Simulation summary

Mn2Pb [P-62m] by DFT (PBEsol) -> volume per atom 17.1 A^3/atom
ZrTiS4Br4 [C2] by BEEF-vdW -> volume per atom 27.8 A^3/atom
Co₂AlSi [Fm3̄m, no. 225], ε_biax = -0.8% in the (110) plane by HISS -> volume per atom 10.5 A^3/atom
SO3 [P21/c] by optPBE-vdW -> volume per atom 13.4 A^3/atom; vs experimental value: volume = 13.78 Å³/atom (diffraction)
ScY₂AlO₆ [C2/m, no. 12] by MACE-MPA-0 (machine-learned potential) -> volume per atom 11.6 A^3/atom
MgSc₂S₃ [P3̄m1, no. 164] by DFT (r2SCAN) -> volume per atom 17.7 A^3/atom
Rb₂Pd₃ZrS₆ [Fmmm, no. 69] by DFT (r2SCAN) -> volume per atom 24.6 A^3/atom
Li5Ag [P-62m] by HISS+SOC -> volume per atom 18.5 A^3/atom
LiBiAs₂O₇ [C2, no. 5] by DFT (r2SCAN) -> volume per atom 13.3 A^3/atom
LaBi₃V₄O₁₆ [C222, no. 21] by DFT (r2SCAN) -> volume per atom 14.5 A^3/atom
Fe₃InCd₂ [P4/mmm, no. 123] by DFT (r2SCAN) -> volume per atom 16.3 A^3/atom
Cd₄S₃Se [Cm, no. 8] by DFT (PBEsol) -> volume per atom 25.5 A^3/atom
Hg₃Se₂S [Cc, no. 9] by r2SCAN+rVV10 -> volume per atom 27.8 A^3/atom
Rb₂MgHgF₆ [Fm3̄m, no. 225] by HSE12 -> volume per atom 15.9 A^3/atom
CsSn₅Cl₁₁ [C2/m, no. 12] by r2SCAN+rVV10 -> volume per atom 29.6 A^3/atom
BeZnTe₂ [Pmn2₁, no. 31], uniaxially strained by -1.2% along [001] by PET-MAD-S 1.6+D3(BJ) (machine-learned potential) -> volume per atom 24.9 A^3/atom
Ga2Al3BiSb3As [P1] by DFT (r2SCAN) -> volume per atom 28.3 A^3/atom
SrSbAs [Cmm2, no. 35] by r2SCAN+rVV10 -> volume per atom 28.8 A^3/atom
molybdenum monoarsenide [Cmcm, no. 63] by AM05 -> volume per atom 16.0 A^3/atom
Fe₃InSn₅ [P6/mmm, no. 191] by DFT (r2SCAN) -> volume per atom 22.4 A^3/atom
MnRhAl₂ [I4/mmm, no. 139] by DFT (r2SCAN) -> volume per atom 13.7 A^3/atom
indium(III) bromide [C2/m, no. 12] by r2SCAN+D3(BJ) -> volume per atom 31.3 A^3/atom; vs experimental value: volume = 30.33 Å³/atom (diffraction)
SrCo₄Ga₈ [I4/mmm, no. 139] by DFT (r2SCAN) -> volume per atom 14.9 A^3/atom
MnCr₃Te₄ [P4̄2m, no. 111] by DFT (r2SCAN) -> volume per atom 29.6 A^3/atom